Calculated properties

Within r2SCAN + SOC, niobium dioxide (space group #14) (remark: The undoped crystal's own electrons and holes change the coefficient by 10 μV/K or more up to 10¹⁸ per cm³ at 300 K, up to 10²⁰ at 600 K and up to 10²¹ at 900 K, and the second set's often at heavier doping and lower temperature too. Those values, of which some even have their sign reversed, hang on the gap, and on giving electrons and holes the same relaxation time. r2SCAN usually makes a gap too narrow. HSE06 gives these bands a gap of 0.99 eV) is found to have a 300 K thermoelectric power (TEP) without doping of -321 μV K⁻¹, a 600 K thermoelectric power (TEP) without doping of -210 μV K⁻¹ and a 900 K thermoelectric power (TEP) without doping of -149 μV K⁻¹.

Within r2SCAN meta-GGA, a-Se₀.₆₇Si₀.₂As₀.₁₃ (remark: a learned potential made the glass) is found to have a static dielectric constant ε0 of 7.282.

Within r2SCAN meta-GGA, the (100) surface of PtNi8 (space group I4/mmm) (7.5 Å film) is found to have a near-Fermi-level density of states (DOS, window half-width ≈ 0.2 eV) of 1.003 states/eV per atom, a degree of spin polarisation around EF of -70.01 % and a largest atomic spin magnetic moment of 0.942 μB.

Within r2SCAN + SOC, ordered W₀.₅Mo₀.₅Se₁.₅S₀.₅ (space group #187) (remark: The undoped crystal's own electrons and holes change the coefficient by 10 μV/K or more up to 10¹⁸ per cm³ at 600 K and up to 10¹⁹ at 900 K, and the second set's often at heavier doping and lower temperature too. Those values, of which some even have their sign reversed, hang on the gap, and on giving electrons and holes the same relaxation time. r2SCAN usually makes a gap too narrow. HSE06 gives these bands a gap of 0.79 eV) is found to have an intrinsic conductivity per unit relaxation time (σ/τ) at room temperature of 2.5e-05 ×10¹⁸ per Ω m s, an intrinsic conductivity per unit relaxation time (σ/τ) at T = 600 K of 0.017 ×10¹⁸ per Ω m s and an intrinsic conductivity per unit relaxation time (σ/τ) at T = 900 K of 0.18 ×10¹⁸ per Ω m s.

Within HSE06 hybrid DFT, v_Sc in Sc₂WO₆ (space group #136) is found to have a (2+/3+) thermodynamic transition level below the conduction band edge of 3.46 eV and a (+/2+) thermodynamic transition level below the conduction band edge of 2.88 eV.

Ho₃Ga₂ (space group #140) was studied in r2SCAN meta-GGA, where its average Ho Bader charge equals 1.32 e and its average Ga Bader charge equals -1.98 e.

Y₃S₄ (space group #65) was studied in r2SCAN meta-GGA, where its C11 equals 106 GPa, its C12 equals 24.6 GPa, its C13 equals 53.3 GPa, its C22 equals 171 GPa, its C23 equals 22.7 GPa and its C33 equals 137 GPa.

Within DFT (PBE), rock-salt KBr (space group Fm-3m) (remark: without LO-TO splitting) is found to have a highest phonon wavenumber at q = 0 (without LO–TO splitting) of 100 cm⁻¹. Measurements on KBr (Fm-3m) find a highest zone-centre phonon of 115 cm⁻¹ (film, far-infrared transmission).

Within r2SCAN meta-GGA, TaRu₂Zn (space group #123) is found to have an occupation n_5d per Ta atom of 3.8, a barycentre of the filled part of the Ta 5d band referenced to the Fermi energy of -3.18 eV, an occupation n_4d per Ru atom of 7.5, a barycentre of the filled part of the Ru 4d band referenced to the Fermi energy of -2.39 eV, an occupation n_3d per Zn atom of 9.9 and a barycentre of the filled part of the Zn 3d band referenced to the Fermi energy of -6.83 eV.

Within r2SCAN meta-GGA, ε-triiron nitride (moments aligned in the same direction) is found to have a net magnetic moment μ of 1.85 Bohr magnetons per atom. When Fe3N (P6322) is measured, the saturation moment per atom is 1.51 μB (average per Fe atom).

La2Rh3PtIn2 (space group P3m1) was studied in r2SCAN meta-GGA, where its ρλ product along the least favorable axis equals 29.2 ×10⁻¹⁶ Ω m².

CuIn₂PS₂ (space group #119) (600 K) was studied in r2SCAN meta-GGA, where its κL along a in a single 100 nm grain equals 2.2 W/(m K), its b-axis lattice thermal conductivity of a single 100 nm grain equals 2.2 W/(m K) and its phonon thermal conductivity in the c direction inside one 100 nm grain equals 1.4 W/(m K).

Within r2SCAN meta-GGA, Ti₅MnIr₆ (space group #71) is found to have a G-modulus of 101 GPa, an elastic modulus of 264 GPa, a Poisson's ratio σ of 0.31, a crystallographic density Dx of 13.6 g/cm³, a K of 234 GPa and a universal elastic anisotropy (AU) of 0.20.

C₁₂H₁₆FNO₄ (space group #2) was studied in r2SCAN + SOC, where its spin splitting of the valence band equals 0.00 meV, its VB spin-splitting coefficient α equals 0.00 eV Å, its spin-splitting energy ΔE (CB) equals 0.00 meV and its conduction-band spin-splitting coefficient α equals 0.00 eV Å.

Within r2SCAN meta-GGA, Hf₃Co₂Cu₃ (space group #189) is found to have a ΔEf of -0.16 eV per atom.

Within r2SCAN meta-GGA, Ir₂AlB₂ (space group #139) is found to have a color coordinate L* of 63, an a* coordinate in CIELAB color space of 5, a CIELAB b* of -10 and a CIELAB chroma C* of 11.